{"compound": "MgOSc2Zr", "space_group": "P4/mmm", "method": "DFT (PBEsol)", "density of states within about 0.4 eV of the Fermi energy [states/eV per atom]": 0.630}
{"compound": "UO3", "space_group": "P-3m1", "method": "r2SCAN+rVV10", "theoretical smallest direct gap [eV]": 2.27, "experimental value": "UO3 (P21): band gap 2.17 eV (experimental value quoted from Idriss)"}
{"compound": "AgCaLaTe3", "space_group": "P21/m", "method": "r2SCAN+rVV10 with HSE06 band edges", "p-type Fermi-level pinning energy relative to the valence band maximum [eV]": 0.40, "n-type Fermi-level limit below the conduction band edge [eV]": 0.15}
{"compound": "BaGa2MgZn", "space_group": "I-4m2", "method": "r2SCAN meta-GGA", "closest Ga–Ga contact distance [Å]": 2.62, "nearest-neighbour bond length d(Mg–Ga) [Å]": 2.74, "nearest-neighbour bond length d(Zn–Ga) [Å]": 2.74, "nearest-neighbour bond length d(Ba–Ga) [Å]": 3.50}
{"compound": "Cu8In3Mg", "space_group": "R3m", "method": "r2SCAN meta-GGA", "interband part of Im ε(ω) at a photon energy of 3 eV": 9.5, "interband part of Im ε(ω) at a photon energy of 5 eV": 5.4}
{"compound": "Ca4Bi2O", "space_group": "I4/mmm", "system": "O vacancy", "method": "r2SCAN+rVV10 with HSE06 band edges", "remark": "further charges may be stable", "number of unpaired electrons in the +1 charge state": 1, "number of unpaired electrons in the 0 charge state": 0.00}
{"compound": "AuSe3Y4", "space_group": "Cmmm", "method": "r2SCAN meta-GGA", "mean Bader effective charge QB of Y [e]": 1.75, "mean Bader effective charge QB of Au [e]": -2.29, "mean Bader effective charge QB of Se [e]": -1.58}
{"compound": "CoSb2Ti6", "space_group": "P-62m", "method": "r2SCAN meta-GGA", "shear modulus of elasticity [GPa]": 68.8, "E-modulus [GPa]": 174, "Poisson's ratio ν": 0.26, "density ρ [g cm⁻³]": 6.26, "bulk modulus of elasticity [GPa]": 121, "AU": 0.23}
{"compound": "In0.0625Al0.4375Ga0.5N–GaN heterointerface, (0001) orientation, at the in-plane lattice constant of GaN", "method": "HSE06 + spin-orbit coupling", "remark": "this method failed a lab check: barrier for holes", "VBO (In0.0625Al0.4375Ga0.5N relative to GaN) [eV]": -0.286}
{"compound": "V6WCr2", "space_group": "P-1", "method": "r2SCAN meta-GGA", "average atomic basin volume of vanadium from Bader analysis [Å^3]": 12.1, "average atomic basin volume of tungsten from Bader analysis [Å^3]": 19.4, "average atomic basin volume of chromium from Bader analysis [Å^3]": 14.1}
{"compound": "BrCoS", "space_group": "Pmmn", "method": "r2SCAN+rVV10", "ΔE_hull [meV atom⁻¹]": 63, "cohesion energy [eV/atom]": 3.69, "density ρ [g cm⁻³]": 4.84}
{"compound": "CoMoO3(SeO3)·H2O", "space_group": "P-1", "method": "r2SCAN+U", "mean Bader effective charge QB of Co [e]": 1.51, "mean Bader effective charge QB of Mo [e]": 2.83, "mean Bader effective charge QB of H [e]": 0.66, "mean Bader effective charge QB of Se [e]": 2.10, "mean Bader effective charge QB of O [e]": -1.11}
{"compound": "MoO8Pa2Pb", "space_group": "Cmmm", "method": "r2SCAN meta-GGA", "magnitude of ms(Mo) with SOC [μB]": 1.05}
{"compound": "Hf3TaNi2", "space_group": "Fmm2", "method": "r2SCAN meta-GGA", "5d orbital population per Hf atom (occupied states)": 3.1, "barycentre of the filled part of the Hf 5d band referenced to the Fermi energy [eV]": -1.96, "5d orbital population per Ta atom (occupied states)": 4.0, "barycentre of the filled part of the Ta 5d band referenced to the Fermi energy [eV]": -1.76, "3d orbital population per Ni atom (occupied states)": 8.8, "barycentre of the filled part of the Ni 3d band referenced to the Fermi energy [eV]": -2.59}
{"compound": "AgAsIn2S2", "space_group": "I-4m2", "system": "pressure: 1 GPa", "method": "DFT-LDA", "remark": "without LO-TO splitting", "highest optical phonon frequency at Γ [cm-1]": 306}
{"compound": "Tb2Fe17C2", "space_group": "C2/m", "method": "r2SCAN meta-GGA", "density ρ [g cm⁻³]": 7.94, "energy above the lowest-energy combination of other phases [meV atom⁻¹]": 50, "density of states at the Fermi energy [per eV per atom]": 0.48}
{"compound": "Bi6IrO12", "space_group": "R-3", "method": "HSE06 hybrid DFT", "theoretical band-gap energy [eV]": 1.48}
{"compound": "BiGe2Te4", "space_group": "Cmcm", "method": "r2SCAN+rVV10", "Drude plasma energy ħΩ_p [eV]": 2.67, "Fermi velocity vF (rms) [×10⁵ m/s]": 3.72, "figure of merit ρ0λ [×10⁻¹⁶ Ω m²]": 27.8, "smallest intraband plasma frequency [eV]": 2.15, "highest plasma frequency ωp in any direction [eV]": 3.35, "electrical resistivity times electron mean free path (ρ·λ) for transport along the best axis [×10⁻¹⁶ Ω m²]": 18.1}
{"compound": "PRhTe", "space_group": "P21/c", "method": "r2SCAN meta-GGA", "effective mass of holes in a direction inclined at 11° to [10−1] [m_0]": 0.20, "effective mass of holes in a direction inclined at 11° to [101] [m_0]": 0.33, "b-axis hole mass mh,b [m_0]": 0.90}
{"compound": "Al7La2Pd", "space_group": "I41md", "method": "r2SCAN meta-GGA", "real relative permittivity (n² − k²) at 633 nm": -2.8, "optical dielectric constant (imaginary part, 633 nm)": 27}
{"compound": "La7Pd3", "space_group": "P63mc", "system": "(10-11) surface plane, outermost layer La (out of 3 La), subsurface LaPd2", "method": "r2SCAN meta-GGA", "work function φ [eV]": 2.62}
{"compound": "amorphous Si37B35H28 at 2.081 g/cm³", "method": "r2SCAN meta-GGA", "remark": "a learned potential made the glass", "static dielectric constant": 12.474}
{"compound": "MoSe6W2", "space_group": "P-6m2", "system": "Re substituting for W (ReW)", "method": "r2SCAN+rVV10 with HSE06 band edges", "number of unpaired electrons in the +1 charge state": 0.00, "number of unpaired electrons in the 0 charge state": 1, "number of unpaired electrons in the -1 charge state": 0.00}
{"compound": "AgAsGa2SSe", "space_group": "C2221", "method": "WC", "remark": "doubtful: it includes the strain energy of another functional's geometry", "formation energy from the elements [eV/atom]": -0.38}